Simulation summary

La2MgIr4Sn3 (P-4m2) was studied in DFT-r2SCAN, where its G equals 28.1 GPa, its Young's modulus (Y) equals 78.7 GPa, its Poisson's ratio ν equals 0.40, its crystal density equals 11 g/cm^3 and its K equals 128 GPa.

LaSiP (No. 63) was studied in DFT-r2SCAN, where its G equals 46.6 GPa, its Young's modulus (Y) equals 115 GPa, its Poisson's ratio ν equals 0.24, its crystal density equals 4.71 g/cm^3, its K equals 72.7 GPa and its universal anisotropy equals 0.30.

LaAu2AlSi (P4/nmm) was studied in DFT-r2SCAN, where its G equals 51.5 GPa, its Young's modulus (Y) equals 134 GPa, its Poisson's ratio ν equals 0.30, its crystal density equals 9.69 g/cm^3, its K equals 112 GPa and its universal anisotropy equals 0.57.

Within r2SCAN+U, CrVO₄ (No. 12) is found to have a G of 74.2 GPa, a Young's modulus (Y) of 193 GPa, a Poisson's ratio ν of 0.30, a crystal density of 4.08 g/cm^3, a K of 157 GPa and a universal anisotropy of 0.50. In the lab, CrVO4 (CrVO4-type, Cmcm) shows a bulk modulus of 63 GPa.

Within r2SCAN+rVV10, C₁₀H₇BF₂N₂O₂ (No. 2) is found to have a G of 5.1 GPa, a Young's modulus (Y) of 13.5 GPa, a Poisson's ratio ν of 0.33, a crystal density of 1.68 g/cm^3, a K of 11.7 GPa and a universal anisotropy of 5.9.

C4H4CuIN2S (P-1) was studied in r2SCAN+rVV10, where its G equals 8.1 GPa, its Young's modulus (Y) equals 21.1 GPa, its Poisson's ratio ν equals 0.30, its crystal density equals 2.94 g/cm^3, its K equals 15.5 GPa and its universal anisotropy equals 2.9.

CuMnVO₄ (No. 63) was studied in r2SCAN+U, where its G equals 42.4 GPa, its Young's modulus (Y) equals 114 GPa, its Poisson's ratio ν equals 0.34, its crystal density equals 4.79 g/cm^3, its K equals 120 GPa and its universal anisotropy equals 0.35.

orthorhombic Nd₂TiO₅ was studied in DFT-r2SCAN, where its G equals 60.1 GPa, its Young's modulus (Y) equals 157 GPa, its Poisson's ratio ν equals 0.31, its crystal density equals 5.83 g/cm^3, its K equals 136 GPa and its universal anisotropy equals 0.27.

alpha-MoB was studied in DFT-r2SCAN, where its G equals 217 GPa, its Young's modulus (Y) equals 533 GPa, its Poisson's ratio ν equals 0.23, its crystal density equals 8.61 g/cm^3, its K equals 326 GPa and its universal anisotropy equals 0.06. Measurements on MoB (I41/amd) find a Young's modulus of 345 GPa (α, 298 K), a density of 8.8 g/cm³ (α) and a bulk modulus of 311 GPa (powder, angle-dispersive X-ray diffraction in a diamond anvil cell).

TaMoB (No. 63) was studied in DFT-r2SCAN, where its G equals 178 GPa, its Young's modulus (Y) equals 442 GPa, its Poisson's ratio ν equals 0.24, its crystal density equals 12.5 g/cm^3, its K equals 287 GPa and its universal anisotropy equals 0.03.

Within r2SCAN+rVV10, Bi7NbAs8S24 (P1) is found to have a G of 18 GPa and a Young's modulus (Y) of 47 GPa.

Within DFT-r2SCAN, Hf2ZrNi2Pt2As4 (Pm) is found to have a G of 59.6 GPa, a Young's modulus (Y) of 157 GPa, a Poisson's ratio ν of 0.31, a crystal density of 11.1 g/cm^3 and a K of 138 GPa.

Within DFT-r2SCAN, Sc₅AgGa₂ (No. 140) is found to have a G of 34.6 GPa, a Young's modulus (Y) of 90.0 GPa, a Poisson's ratio ν of 0.30, a crystal density of 4.62 g/cm^3, a K of 74.4 GPa and a universal anisotropy of 0.37.

Ni₃Rh₄Ir₂ (No. 12) was studied in DFT-r2SCAN, where its G equals 132 GPa, its Young's modulus (Y) equals 340 GPa, its Poisson's ratio ν equals 0.28, its crystal density equals 13.9 g/cm^3, its K equals 261 GPa and its universal anisotropy equals 0.46.

Sc₂Rh₂Au (No. 127) was studied in DFT-r2SCAN, where its G equals 28.6 GPa, its Young's modulus (Y) equals 80.1 GPa, its Poisson's ratio ν equals 0.40, its crystal density equals 9.42 g/cm^3, its K equals 130 GPa and its universal anisotropy equals 1.4.

Sc3RuSi3 (Pnma) was studied in DFT-r2SCAN, where its G equals 77.4 GPa, its Young's modulus (Y) equals 193 GPa, its Poisson's ratio ν equals 0.25, its crystal density equals 4.44 g/cm^3, its K equals 127 GPa and its universal anisotropy equals 0.26.